{"formula": "GaMnCs₂S₄", "sg": "#70", "xc": "r2SCAN+rVV10", "field gradient Vzz (Cs) [×10²¹ V/m²]": 6.74, "field gradient's asymmetry (Cs)": 0.35, "quadrupole coupling size (Cs) [MHz]": 0.559, "highest NQR line (Cs) [MHz]": 0.118, "field gradient Vzz (Mn) [×10²¹ V/m²]": -2.00, "field gradient's asymmetry (Mn)": 0.22}
{"formula": "AgCu2TaSe4", "sg": "P-42m", "case": "Ta vacancy", "xc": "r2SCAN+rVV10 with HSE06 band edges", "transition level above valence band (-2/-3) [eV]": 2.09, "transition level below conduction band (-2/-3) [eV]": 0.22}
{"formula": "ZnCu₂Pd", "sg": "#119", "xc": "DFT (r2SCAN)", "field gradient Vzz (Pd) [×10²¹ V/m²]": 2.34, "field gradient's asymmetry (Pd)": 0.00, "quadrupole coupling size (Pd) [MHz]": 37.3, "highest NQR line (Pd) [MHz]": 11.2, "field gradient Vzz (Zn) [×10²¹ V/m²]": -1.65, "field gradient's asymmetry (Zn)": 0.00}
{"formula": "LiAc2OsSe6", "sg": "Fm-3m", "xc": "DFT (r2SCAN)", "formation energy [eV/atom]": -1.2}
{"formula": "HfLiRbS₃", "sg": "#63", "case": "Co dopant on a Hf site, in the growth that favours it most", "xc": "r2SCAN with HSE06 band edges", "formation energy with Fermi level in mid gap [eV]": 1.53}
{"formula": "Ag₆LaSr₅", "sg": "#71", "xc": "DFT (r2SCAN)", "states at the Fermi level [per eV per atom]": 0.77}
{"formula": "hexagonal indium nitride", "case": "+2.25% biaxial strain in the (0001) plane", "measured": "unstrained InN (P63mc): volume = 15.39 Å³/atom (diffraction)", "xc": "PET-OMat-S (machine-learned potential)", "volume [Å³/atom]": 17}
{"formula": "BiAgRbBr₆", "sg": "#5", "xc": "r2SCAN+rVV10", "distance to the next valence band of its spin [eV]": 0.17}